Computed values

Compound	Symmetry	Case	Functional	Remark	Result	experiment
Rb3CrMn2As3	Cmme	-	r2SCAN+rVV10	-	largest site-resolved magnetic moment 4.05 μB; saturation magnetization 0.00 T; magnitude of the spin polarization at the Fermi level 0.0 %; energy of the lowest non-ferromagnetic order relative to the ferromagnetic state -236.7 meV per magnetic atom	-
monoclinic NaCu2S2	C2/m	-	r2SCAN+rVV10	-	crystallographic density Dx 4.15 g/cm3; cohesive energy 3.70 eV atom⁻¹; DOS at the Fermi level 0.612 per eV per atom	-
KNa3H4	R-3m	-	r2SCAN+rVV10	-	calculated Eg 3.94 eV	-
Mg2ZnN2	I4/mmm	-	r2SCAN	-	crystallographic density Dx 2.97 g/cm3; cohesive energy 3.57 eV atom⁻¹	-
trigonal AlBN2	P3m1	-0.75% [1-100] uniaxial strain	GW (G0W0@PBE)	-	calculated direct band gap 6.674 eV	-
cubic Zn4Te3Se	P-43m	-	PET-OMAD-S (machine-learned potential)	-	incompressibility 52 GPa	-
cubic Li15Cu8Si8	F-43m	-	r2SCAN	-	minimum plasma energy over polarizations 6.44 eV; solar absorption efficiency of a flat surface 22 %; plasmonic FOM (−Re ε/Im ε) at 532 nm 2.96; reflectivity at 532 nm 75 %; daylight transmittance at a film thickness of 10 nm 82 %; reflectance difference between polarizations at 532 nm 0 points	-
cubic elemental tantalum	Im-3m	(001) in-plane biaxial strain of -0.5%	PBE	-	density of states N(E) averaged over approximately EF ± 0.2 eV 1.347 states/eV per atom; ⟨vF⟩ 5.891 10⁵ m/s; unscreened plasma energy averaged over polarisation directions 8.761 eV; bare in-plane plasma frequency ωp,ab 8.810 eV; free-carrier plasma energy in the c direction 8.662 eV; bulk resistivity × MFP, directional mean 4.271 10⁻¹⁶ Ω m²	unstrained Ta (Im-3m): plasma energy 7.2 eV (295 K, Drude fit), plasma energy 6.2 eV
WGe	P-6m2	-	r2SCAN	-	300 K lattice-scattering resistivity in the basal plane 23.96 μΩ cm; phonon-limited resistivity along the c axis at room temperature 7.424 μΩ cm; electron-phonon coupling constant λ 0.171; electron mean free path at room temperature 18.01 nm	-
tetragonal TiMo2Al	P4/mmm	-	PBE	-	average volume per atom 15.9 Å^3/atom	-
orthorhombic LuAgSe2	P2_12_12_1	temperature: 300, bands: hse06, carriers: electrons, doping: 19	AMSET (r2SCAN's bands fitted to HSE06's, with spin-orbit coupling)	-	second-best-axis μn at room temperature computed with AMSET 10 cm²/Vs; Fröhlich scattering fraction for electrons in the impurity-free crystal at room temperature 98 %; inverse electron lifetime due to polar phonons in the impurity-free crystal at room temperature 111.6 per ps; electron conductivity σn at room temperature (10¹⁹ electrons/cm³, AMSET) 58 S/cm; Seebeck coefficient calculated with AMSET at room temperature and an electron concentration of 10¹⁹ cm⁻³ -279 μV K⁻¹	-
rhombohedral ScAlCO	R-3m	-	r2SCAN	-	total (electronic + ionic) dielectric constant 21.8	-
O3-sodium cobalt oxide	R-3m	-	r2SCAN+rVV10	-	formation energy from the elements -1.63 eV atom⁻¹	-
L11 PtCu	R-3m	(0001) in-plane biaxial strain of +3%	r2SCAN	without LO-TO splitting	top zone-centre optical mode 242 cm^-1	-
hexagonal Ba3MgS3Cl2	P6_3/mcm	(10-12)-oriented surface	r2SCAN+rVV10	perhaps lowered by a distortion	surface energy σ 0.44 J/m²	-
trigonal CsCoFeO4	P312	transition: Néel	PBE force theorem	-	Curie–Weiss temperature from the magnetic force theorem -1915 K; spin-wave bandwidth (magnetic force theorem) 527 meV; speed of spin waves within the force-theorem approach 144.6 km s⁻¹	-
tetragonal dilithium sulfide	P4_2/mnm	-	r2SCAN+rVV10	-	calculated min. direct gap 3.08 eV	-
ThOCl	R-3m	-	r2SCAN+rVV10	-	magnetic moment per atom 0.00 μB/atom	-
orthorhombic caesium tellurate	Pnma	-	r2SCAN+rVV10	-	crystallographic density Dx 4.73 g/cm3; formation energy with respect to competing phases -93 meV atom⁻¹; cohesive energy 3.79 eV atom⁻¹	-
RhBe	P213	-	r2SCAN	-	magnetic moment per atom 0.00 μB/atom	-
tetragonal HgBi2TiO6	P4mm	P = 6 GPa	r2SCAN	-	calculated direct band gap 2.434 eV	-
monoclinic LiLaO2	P2_1/c	-	r2SCAN	-	formation energy from the elements -3.04 eV atom⁻¹	-
tetragonal ZnBe2I4Br2	I-42d	-	r2SCAN+rVV10	-	largest principal effective mass of holes 10.85 m₀; splitting between the top two valence bands at the VBM 0.05 eV; minimum CB to CB+1 separation ΔE_min around the CBM 0.09 eV; smallest energy separation to the next band among states near the valence band maximum 0.00 eV; energy separation between the CBM and the opposite-spin conduction band edge 0.00 eV; energy separation between the VBM and the opposite-spin valence band edge 0.00 eV	-
SnS	R3m	-	r2SCAN+rVV10	-	crystallographic density Dx 5.10 g/cm3; formation energy with respect to competing phases 88 meV atom⁻¹; cohesive energy 3.70 eV atom⁻¹	SnS (Pnma): cohesive energy 682 kJ/mol (heats of formation); SnS (herzenbergite, Pnma): density 5.22 g/cm³